## LaAlO3(10−10) (rhombohedral perovskite structure)–TiN(001) interface
r2SCAN+rVV10 results
spacing: 2.01 Å

## rhombohedral Al12 La1 Pd6 (R-3m)
DFT-r2SCAN results
elastic constant (C11): 184 GPa
elastic constant (C12): 93.9 GPa
elastic constant (C13): 68.4 GPa
elastic constant (C33): 205 GPa
elastic constant (C44): 53.0 GPa
elastic constant (C14): -17.5 GPa

## ZnSn2O5 (C2/c)
MACE-MPA-0 (machine-learned potential) results
volume: 14.4 Å³ per atom

## GdCl2F (C2/c)
DFT-r2SCAN results
mean spins with what they induce (Gd): 7 μB

## trigonal Ca2 Ge7 Pt12 (P-3)
DFT-r2SCAN results
resistivity times mean free path along worst axis: 30.5 ×10⁻¹⁶ Ω m²

## trigonal Ca1 I2 (P-3m1)
DFT-PBE results
volume: 46.9 Å³ per atom

## triclinic LiC5H3O2N4·2H2O (P1), holes
r2SCAN + spin-orbit coupling results
remark: The holes are so heavy that they may hop rather than move in bands, which the calculation assumes
Seebeck coefficient at 600 K (doping 1e+18 per cm³): 779 μV/K
Seebeck coefficient at 600 K (doping 1e+19 per cm³): 580 μV/K
Seebeck coefficient at 600 K (doping 1e+20 per cm³): 382 μV/K
Seebeck coefficient at 600 K (doping 1e+21 per cm³): 180 μV/K

## orthorhombic Ag1 Ca1 Sr1 (Pnma)
DFT-r2SCAN results
colour CIELAB (L*): 89
colour CIELAB (a*): -2
colour CIELAB (b*): 6
colour CIELAB (C*): 7

## tetragonal Ag1 Ga5 S4 Se4 (P-42m)
DFT-HSE06 results
calculated band gap: 1.49 eV

## LiIn5O8 (F-43m)
DFT-r2SCAN results
energy above hull: 56 meV/atom
cohesive energy: 4.42 eV/atom
density: 6.39 g/cm³

## trigonal F2 O6 P2 Si1 (P-3), ε_biax = +1.5% in the (0001) plane
GLLB-SC results
electron effective mass: 0.62 electron masses

## monoclinic F6 H2 Ni1 (C2/c)
r2SCAN+U shifted to the HSE06 gap results
refractive index at long wavelengths: 1.42
electronic permittivity: 2.01
refractive index at 589 nm: 1.43
birefringence at long wavelengths: 0.122
birefringence at 589 nm: 0.127
Abbe number: 76

## La3Cu2AgIn3 (P-62m)
DFT-r2SCAN results
volume: 24.3 Å³ per atom

## orthorhombic In2 Pa2 Se5 (Cmce)
r2SCAN+rVV10 results
field gradient Vzz (In): -3.06 ×10²¹ V/m²
field gradient's asymmetry (In): 0.83
quadrupole coupling size (In): 57.1 MHz
highest NQR line (In): 8.97 MHz

## triclinic Ag2Mo2O7
DFT-HSE06 results
calculated band gap: 3.02 eV
measured: band gap = 2.63 eV (diffuse reflectance)

## Mg3Ag4 (R-3)
DFT-r2SCAN results
interband ε2 (0.5 eV): 38
interband ε2 (0.75 eV): 18
interband ε2 (1 eV): 7.0
interband ε2 (1.25 eV): 4.1
interband ε2 (1.5 eV): 4.2
interband ε2 (2 eV): 7.2

## monoclinic As1 S3 Sc3 (Cm)
GW (G0W0@r2SCAN) results
calculated band gap: 3.03 eV

## monoclinic Bi15 Ca38 Mn7 N15 (C2/m)
r2SCAN+rVV10 results
bulk modulus: 65 GPa

## monoclinic Ga3 Sr2 Zn1 (Cm)
DFT-r2SCAN results
resistivity times mean free path along worst axis: 33.5 ×10⁻¹⁶ Ω m²

## B19 TiPt (Pmma)
DFT-r2SCAN results
electrons per atom (filled shells, Ti 3d): 2.9
band centre from the Fermi level (filled shells, Ti 3d): -2.24 eV
electrons per atom (filled shells, Pt 5d): 8.9
band centre from the Fermi level (filled shells, Pt 5d): -4.14 eV

## AgZn2GaS4 (I-42m)
Boltzmann equation in r2SCAN+rVV10 results
ratio of the best direction's lattice thermal conductivity to the worst's at 300 K by the Boltzmann equation in r2SCAN: 1.17
lattice thermal conductivity in its worst direction at 300 K by the Boltzmann equation in r2SCAN: 4.09 W/(m K)
mean width of the phonons, as a share of their frequency, in r2SCAN with dispersion forces at 300 K: 1.5 %
mean lattice thermal conductivity at 300 K by the Boltzmann equation in r2SCAN: 4.55 W/(m K)

## monoclinic Mg1 Ni3 O14 P4 (P2_1/c)
r2SCAN+U results
energy above hull: 40 meV/atom
density: 3.95 g/cm³

## CaC2 (I4/mmm), (310) surface, ending in half a plane of CaC2 over CaC2, from the bulk band edges
DFT-r2SCAN results
surface electron affinity: 3.70 eV

## chalcopyrite AgAlS2, point defect V_{S}
DD-RSH-CAM results
transition level above valence band (+2/0): 1.55 eV
transition level below conduction band (+2/0): 2.30 eV
transition level above valence band (0/-1): 3.14 eV
transition level below conduction band (0/-1): 0.71 eV